DFT (PBEsol) run on tetragonal Bi2FeAlO6 (No. 123) (remark: doubtful) finished: formation energy = -1.63 eV per atom
r2SCAN+rVV10 run on tetragonal Ag2HgI4 finished: volume = 36.3 A^3/atom [measured: volume 36.01 Å³/atom (diffraction)]
r2SCAN+rVV10 run on amorphous Si93Zr7 oxynitride with 76% N (remark: a learned potential made the glass) finished: specific mass = 3.15 g/cm³
r2SCAN meta-GGA run on tetragonal BaCu2SbAs (No. 129) finished: compression modulus = 67 GPa
r2SCAN with the coupling to phonons run on cubic Tb4As3 (No. 220) finished: Sommerfeld constant γ from r2SCAN = 27.17 mJ/(mol K²)
r2SCAN+U+rVV10 run on triclinic RbAg2MoBr8 (No. 2) finished: average net Bader charge per Rb atom = 0.86 e, average net Bader charge per Ag atom = 0.60 e, average net Bader charge per Mo atom = 1.60 e, average net Bader charge per Br atom = -0.46 e
r2SCAN meta-GGA run on trigonal Ta4Ga2CN (No. 164) finished: calculated E_gap = 0.00 eV
r2SCAN+SOC run on rhombohedral PbCeBr6 (No. 148) finished: valence-band spin-splitting energy = 0.00 meV, valence-band spin-splitting strength α_v = 0.00 eV Å, SOC-induced conduction-band spin splitting = 0.00 meV, CB spin-splitting coefficient α = 0.00 eV Å
HSE06+SOC run on tetragonal In2Te2Se (No. 109) finished: undoped electrical conductivity over relaxation time along the a axis at 900 K = 0.00013 ×10¹⁸ per Ω m s, intrinsic σ/τ along c at 900 K = 5.4e-05 ×10¹⁸ per Ω m s
r2SCAN+U run on orthorhombic Mn2Al4Si5O18 (No. 66) finished: root-mean-square displacement of manganese atoms along a at 298 K = 0.076 angstrom, square root of the b-axis mean-square displacement of Mn at 298 K = 0.073 angstrom, rms displacement of Mn along c at 298 K = 0.102 angstrom, root-mean-square displacement of aluminum atoms along a at 298 K = 0.071 angstrom, square root of the b-axis mean-square displacement of Al at 298 K = 0.073 angstrom, rms displacement of Al along c at 298 K = 0.073 angstrom
r2SCAN+rVV10 run on rhombohedral NbBS (No. 166) finished: shear modulus = 52.3 GPa, E-modulus = 130 GPa, Poisson coefficient = 0.24, volumetric mass density = 5.33 g/cm³, B = 62.5 GPa, Ranganathan–Ostoja-Starzewski anisotropy index = 6.7
r2SCAN meta-GGA run on ScPd2In4 (P4/mmm), (101) surface, ending in Sc over In finished: electron work function = 3.36 eV
r2SCAN meta-GGA run on monoclinic MgMo2O7 (No. 14) finished: root-mean-square displacement of magnesium atoms along a at 298 K = 0.101 angstrom, square root of the b-axis mean-square displacement of Mg at 298 K = 0.092 angstrom, rms displacement of Mg along c at 298 K = 0.100 angstrom, root-mean-square displacement of molybdenum atoms along a at 298 K = 0.083 angstrom, square root of the b-axis mean-square displacement of Mo at 298 K = 0.101 angstrom, rms displacement of Mo along c at 298 K = 0.111 angstrom
r2SCAN+rVV10 run on BiInS2 (R-3m) finished: volumetric mass density = 6.30 g/cm³, signed distance to the hull of all other phases (positive above) = 166 meV per atom, E_coh = 3.25 eV per atom, D(E_F) = 0.01 per eV per atom
r2SCAN+rVV10 run on K2O, two-dimensional crystal finished: E_vac − E_VBM = 1.70 eV
r2SCAN+SOC run on tetragonal ZrTi2V (No. 123) finished: orbital magnetic moment of zirconium with spins along c = -0.003 μB, orbital magnetic moment of vanadium with spins along c = -0.021 μB, Zr orbital moment for magnetization along the a axis = -0.005 μB, V orbital moment for magnetization along the a axis = -0.021 μB
r2SCAN meta-GGA run on Sr2Pt4GaAl3 (P-4m2) finished: resistivity–mean free path product along the worst axis = 31.4 ×10⁻¹⁶ Ω m²
a dielectric-dependent hybrid+SOC run on β-Al0.75In0.5Ga0.75O3/β-Al0.25In0.25Ga1.5O3 heterojunction on a (010) β-Al0.25In0.25Ga1.5O3 substrate (remark: this method failed a lab check: barrier for holes) finished: barrier height for holes going from β-Al0.75In0.5Ga0.75O3 to β-Al0.25In0.25Ga1.5O3 = 0.000 eV
r2SCAN meta-GGA run on skutterudite CoAs3 (Im-3), at 300 K finished: frequency at which the normalised accumulated lattice thermal conductivity reaches 50% = 72 cm-1, frequency at which the normalised accumulated lattice thermal conductivity reaches 90% = 182 cm-1
r2SCAN meta-GGA run on GdScO3 (Pnma), (100) surface finished: surface energy = 1.37 J m⁻²
PET-OMat-S (machine-learned potential) run on monoclinic FeMnS3 (No. 11) finished: volume = 15.4 A^3/atom
DFT (PBEsol) run on tetragonal Li2TlNO4 (No. 121) finished: softest optical mode frequency at q = 0 (negative if unstable) = 59.87 cm-1, mean clamped-ion dielectric constant = 4.193, direction-averaged n(0) = 2.048, birefringence (n_e − n_o) = 0.006
r2SCAN meta-GGA run on tetragonal Sr2AuZn4Ga3 (No. 115) finished: Im ε_inter at ħω = 3 eV = 9.1, Im ε_inter at ħω = 5 eV = 5.4
r2SCAN meta-GGA run on orthorhombic Nb2N3 (No. 62) finished: Re(ε) at 633 nm = 14, imaginary part of the dielectric function at 633 nm = 8.5